DFT results

Task: estimate the r2SCAN+U result for YFeGe2O7 (C2/m).
Answer: antiferromagnetic ordering temperature 43 K, MFA critical temperature Tc 71 K, Weiss temperature θW -75 K, magnon bandwidth W 7.5 meV, maximum magnon velocity 4.8 km/s and min. magnon speed 1.0 km/s

Q: What does r2SCAN give for LuMnPO (Pmc21)?
A: The antiferromagnetic ordering temperature is 218 K, the MFA critical temperature Tc is 431 K, the Weiss temperature θW is -675 K, the magnon bandwidth W is 43 meV, the maximum magnon velocity is 16 km/s and the min. magnon speed is 8.8 km/s.

Q: What does r2SCAN give for AlB12C2 (Cm)?
A: The antiferromagnetic ordering temperature is 111 K, the MFA critical temperature Tc is 129 K, the Weiss temperature θW is -86 K, the magnon bandwidth W is 111 meV and the maximum magnon velocity is 66 km/s.

Q: What does r2SCAN give for VCo2Cu (Fm-3m)?
A: The antiferromagnetic ordering temperature is 482 K, the MFA critical temperature Tc is 615 K, the magnon bandwidth W is 611 meV and the maximum magnon velocity is 140 km/s.

Task: estimate the r2SCAN result for V2Fe (I4/mmm) (remark: The state that began with all its spins parallel has reversed spins on V, and lies 12 meV per spin above this order in r2SCAN, which is far less than spins in those directions do in the model. So its spins don't follow the model, and none of these values can be relied on).
Answer: antiferromagnetic ordering temperature 1200 K, MFA critical temperature Tc 1680 K, Weiss temperature θW -3530 K, magnon bandwidth W 646 meV and maximum magnon velocity 160 km/s

Task: estimate the r2SCAN+U result for MgVBO4 (Cmcm).
Answer: antiferromagnetic ordering temperature 40 K, MFA critical temperature Tc 223 K and Weiss temperature θW -225 K

Task: estimate the r2SCAN+U result for BaSr2CoF8 (P2/m).
Answer: antiferromagnetic ordering temperature 1.1 K, MFA critical temperature Tc 4.8 K, Weiss temperature θW -4.9 K, magnon bandwidth W 0.83 meV, maximum magnon velocity 0.52 km/s and min. magnon speed 0.05 km/s

Q: What does r2SCAN+U+rVV10 give for C3H9Cl3MnN2O2 (Pca21)?
A: The antiferromagnetic ordering temperature is 4.3 K, the MFA critical temperature Tc is 33 K, the Weiss temperature θW is -33 K, the magnon bandwidth W is 3.4 meV and the maximum magnon velocity is 2.3 km/s.

Task: estimate the r2SCAN+U result for Na2CoGeO4 (Pmn21).
Answer: antiferromagnetic ordering temperature 2.3 K, MFA critical temperature Tc 5.2 K, Weiss temperature θW -4.5 K, magnon bandwidth W 0.96 meV, maximum magnon velocity 0.79 km/s and min. magnon speed 0.15 km/s
Measurements on Na2CoGeO4 (Pc) find a Néel temperature of 4 K.

Q: What does r2SCAN+U give for Mg2CrWO6 (P1)?
A: The antiferromagnetic ordering temperature is 102 K, the MFA critical temperature Tc is 182 K, the Weiss temperature θW is 14 K, the magnon bandwidth W is 103 meV, the maximum magnon velocity is 12 km/s and the min. magnon speed is 3.0 km/s.

Task: estimate the r2SCAN result for MnP-type ruthenium monophosphide.
Answer: antiferromagnetic ordering temperature 91 K, MFA critical temperature Tc 152 K, Weiss temperature θW 97 K, magnon bandwidth W 502 meV and maximum magnon velocity 83 km/s

Task: estimate the r2SCAN result for Ti4RhPd3 (P4/mmm).
Answer: antiferromagnetic ordering temperature 128 K, Weiss temperature θW 211 K and magnon bandwidth W 512 meV

Q: What does r2SCAN+rVV10 give for FrGdSe4 (P4/nbm)?
A: The antiferromagnetic ordering temperature is 2.2 K, the MFA critical temperature Tc is 8.5 K, the Weiss temperature θW is -16 K, the magnon bandwidth W is 0.59 meV and the maximum magnon velocity is 0.24 km/s.

Task: estimate the r2SCAN result for LaCo2Ge2 (I4/mmm) (remark: With all its spins parallel, the crystal lies 25 meV per spin above this order in r2SCAN, which is far less than in the model. So its spins don't follow the model, and none of these values can be relied on).
Answer: antiferromagnetic ordering temperature 149 K, MFA critical temperature Tc 231 K and Weiss temperature θW -287 K

Q: What does r2SCAN+rVV10 give for TlAgScCl6 (C2)?
A: The antiferromagnetic ordering temperature is 23 K, the MFA critical temperature Tc is 40 K, the Weiss temperature θW is -19 K and the magnon bandwidth W is 26 meV.

Task: estimate the r2SCAN+U result for BaSr2VF8 (P2/m).
Answer: antiferromagnetic ordering temperature 0.50 K, MFA critical temperature Tc 2.6 K, Weiss temperature θW -2.6 K, magnon bandwidth W 0.45 meV, maximum magnon velocity 0.29 km/s and min. magnon speed 0.04 km/s

Task: estimate the r2SCAN+U result for Mg2NbMoO6 (R3).
Answer: antiferromagnetic ordering temperature 19 K, MFA critical temperature Tc 25 K, Weiss temperature θW -24 K, magnon bandwidth W 4.4 meV, maximum magnon velocity 3.0 km/s and min. magnon speed 1.7 km/s

Q: What does r2SCAN+rVV10 give for K2Mn2C12O12·2H2O (P21/c)?
A: The antiferromagnetic ordering temperature is 8.3 K, the MFA critical temperature Tc is 17 K, the Weiss temperature θW is -19 K, the magnon bandwidth W is 1.7 meV, the maximum magnon velocity is 0.98 km/s and the min. magnon speed is 0.41 km/s.

Q: What does r2SCAN give for Mg2Ga3CrS8 (R-3m)?
A: The antiferromagnetic ordering temperature is 9.0 K, the MFA critical temperature Tc is 15 K, the Weiss temperature θW is -25 K, the magnon bandwidth W is 3.4 meV, the maximum magnon velocity is 3.1 km/s and the min. magnon speed is 0.81 km/s.

Task: estimate the r2SCAN result for Ta2MoFe (P4/mmm) (remark: With all its spins parallel, the crystal lies 7.2 meV per spin above this order in r2SCAN, which is far less than in the model. So its spins don't follow the model, and none of these values can be relied on).
Answer: antiferromagnetic ordering temperature 332 K, MFA critical temperature Tc 409 K, magnon bandwidth W 236 meV and maximum magnon velocity 32 km/s

Task: estimate the r2SCAN+U result for AgCo(SO4)2 (P-1).
Answer: antiferromagnetic ordering temperature 12 K, MFA critical temperature Tc 31 K, Weiss temperature θW -19 K, magnon bandwidth W 4.7 meV and maximum magnon velocity 2.2 km/s

Q: What does r2SCAN give for MnAl2Se3S (P1)?
A: The antiferromagnetic ordering temperature is 8.8 K, the MFA critical temperature Tc is 13 K, the Weiss temperature θW is -22 K, the magnon bandwidth W is 1.8 meV, the maximum magnon velocity is 1.4 km/s and the min. magnon speed is 0.32 km/s.

Task: estimate the r2SCAN+U result for LiFeSi2O6 pyroxene (C2/c).
Answer: antiferromagnetic ordering temperature 18 K, MFA critical temperature Tc 26 K, Weiss temperature θW -27 K, magnon bandwidth W 3.0 meV, maximum magnon velocity 1.9 km/s and min. magnon speed 0.51 km/s
As measured, LiFeSi2O6 (P21/c) has a Néel temperature of 18.5 K (by muon-spin relaxation, on small single crystals).

Task: estimate the r2SCAN+rVV10 result for C8H9F8N4NiSb (P4/nmm).
Answer: antiferromagnetic ordering temperature 24 K, MFA critical temperature Tc 37 K, Weiss temperature θW -37 K, magnon bandwidth W 9.6 meV, maximum magnon velocity 7.3 km/s and min. magnon speed 4.4 km/s

Q: What does r2SCAN+rVV10 give for Rb2TcI4Br2 (C2/m)?
A: The antiferromagnetic ordering temperature is 13 K, the MFA critical temperature Tc is 25 K, the Weiss temperature θW is -60 K, the magnon bandwidth W is 7.3 meV and the maximum magnon velocity is 6.3 km/s.

Task: estimate the r2SCAN+U result for Ti2V2O7 (C2/m).
Answer: antiferromagnetic ordering temperature 25 K, MFA critical temperature Tc 51 K, Weiss temperature θW 25 K, magnon bandwidth W 24 meV, maximum magnon velocity 2.6 km/s and min. magnon speed 0.87 km/s

Q: What does r2SCAN give for orthorhombic YFO (Pnma)?
A: The antiferromagnetic ordering temperature is 610 K, the MFA critical temperature Tc is 829 K, the Weiss temperature θW is -773 K, the magnon bandwidth W is 95 meV and the maximum magnon velocity is 33 km/s.
Experimentally, it has a Néel temperature of 640 K.

Q: What does r2SCAN give for SrAgGe2O6 (C2/c)?
A: The antiferromagnetic ordering temperature is 16 K, the MFA critical temperature Tc is 26 K, the Weiss temperature θW is -21 K, the magnon bandwidth W is 15 meV, the maximum magnon velocity is 6.0 km/s and the min. magnon speed is 4.5 km/s.

Q: What does r2SCAN+U give for MnNbMoO6 (P42nm)?
A: The antiferromagnetic ordering temperature is 145 K, the MFA critical temperature Tc is 216 K, the Weiss temperature θW is 5.5 K, the magnon bandwidth W is 118 meV and the maximum magnon velocity is 6.7 km/s.

Task: estimate the r2SCAN+U result for Li4CrTaO6 (C2).
Answer: antiferromagnetic ordering temperature 5.8 K, MFA critical temperature Tc 7.7 K, Weiss temperature θW 4.2 K, magnon bandwidth W 1.8 meV, maximum magnon velocity 0.35 km/s and min. magnon speed 0.20 km/s

Task: estimate the r2SCAN result for Ti2AuAl (P4/mmm).
Answer: antiferromagnetic ordering temperature 150 K and magnon bandwidth W 438 meV

Task: estimate the r2SCAN result for AcCrO3 (Pm-3m).
Answer: antiferromagnetic ordering temperature 337 K, MFA critical temperature Tc 475 K, Weiss temperature θW -530 K, magnon bandwidth W 84 meV and maximum magnon velocity 29 km/s